[SevenNet-l3i5 (machine-learned potential)] CsTe5TiU (Pmma, orthorhombic), (001) in-plane biaxial strain of +0.8%: E_strained − E_unstrained = 0.474 meV per atom, mean in-plane normal stress in the tension-positive convention = 0.264 GPa
[r2SCAN] GeO6Si2 (C2/c, monoclinic): high-frequency dielectric constant ε∞ = 2.41, ionic part of the relative permittivity = 2.11, refractive index n = 1.55, birefringence δ = 0.052, normal-incidence reflectance below the band gap = 0.047, high-frequency polarizability α∞ = 9.58 Å³ per formula unit
[r2SCAN] Sc3Cu2In3 (P-62m): volume = 19.7 Å³/atom
[r2SCAN] Ag2BaZn3 (Cmcm, orthorhombic): Vzz(Ba) = -5.59 ×10²¹ V/m², EFG asymmetry (Ba) = 0.30, unsigned quadrupole coupling constant (QCC) of Ba = 31.9 MHz, position of the highest-frequency peak in the barium NQR spectrum = 16.2 MHz, Vzz(Ag) = -4.69 ×10²¹ V/m², EFG asymmetry (Ag) = 0.60
[r2SCAN] Ga2In6Sn (C2/m, monoclinic): N(EF) with SOC = 0.45 per eV per atom
[r2SCAN] Ca3N5Y3 (P-1, triclinic): second-order elastic constant C44 = 64.9 GPa, second-order elastic constant C55 = 58.6 GPa, second-order elastic constant C66 = 57.9 GPa, second-order elastic constant C14 = -6.9 GPa, second-order elastic constant C15 = 1.3 GPa, second-order elastic constant C16 = -5.6 GPa
[r2SCAN] Au5Ge2Sn2 (C2/m, monoclinic): volume = 21.9 Å³/atom
[r2SCAN] Mg3CdS4 (Cmmm) (remark: without LO-TO splitting): highest-frequency Γ mode without LO–TO splitting = 332 1/cm
[r2SCAN] TbGa3 (Pm-3m): density of states at the Fermi level = 0.42 per eV per atom
[r2SCAN] LaPd5Si2 (Immm, orthorhombic): bare conduction-electron plasma energy Ep = 3.61 eV, minimum unscreened plasma energy over polarizations = 3.00 eV, lowest-energy plasmon = 14.69 eV, LSPR quality factor −ε′/ε″ (λ = 633 nm) = 0.24, αs (opaque sample) = 40 %, luminous transmittance T_lum for a 10 nm thin film = 28 %
[rev-vdW-DF2] NbTe2 (Pa-3, cubic): volume = 27.0 Å³/atom; vs expt.: NbTe2 (C2/m): volume = 26.20 Å³/atom (diffraction)
[r2SCAN+rVV10] GaPS2Se2 (P1, triclinic), evaluated at temperature T = 600 K: median mean free path of heat-carrying phonons = 27 nm, median group velocity of heat-carrying phonons = 2.3 km s⁻¹, median phonon scattering time for heat-carrying modes = 11 ps
[r2SCAN with HSE06 band edges] BaMg3N4Ti (Cm, monoclinic), Ti monovacancy (V_Ti) (remark: further charges may be stable): ε(2+/+) − Ev = 1.16 eV, Ec − ε(2+/+) = 2.17 eV, ε(+/2-) − Ev = 1.45 eV, Ec − ε(+/2-) = 1.88 eV, ε(2-/3-) − Ev = 1.60 eV, Ec − ε(2-/3-) = 1.72 eV
[r2SCAN+DMFT at 600 K with a fixed double counting] Fe3MnSi4 (R3, rhombohedral), double counting: fixed, bands: r2scan, kelvin: 600: magnetic-ion character at the poorer band edge in DMFT, set to 0 if gapless or if a wide band determines the gap = 0.00 %
[HSE06] Hf2InPd3 (P-3m1, trigonal), (10-10) facet, thickness t = 8.0 Å (remark: doubtful: it includes the strain energy of another functional's geometry): surface energy = 1.59 J/m2
[r2SCAN] La2Pd2Ge (C2/c): real part of the dielectric function at 633 nm = 1.2, imaginary part of the dielectric function at 633 nm = 21